ilmenite NiTiO3 [R-3] | HSE | theoretical E_gap 4.21 eV
BeO [Pbam] | r²SCAN | shear elastic modulus 155 GPa | E-modulus 376 GPa [measured: BeO (P63mc): shear modulus 168 GPa (isotropic average of measured elastic constants); BeO (wurtzite, P63mc): Young's modulus 310 GPa (ceramic, 298 K)]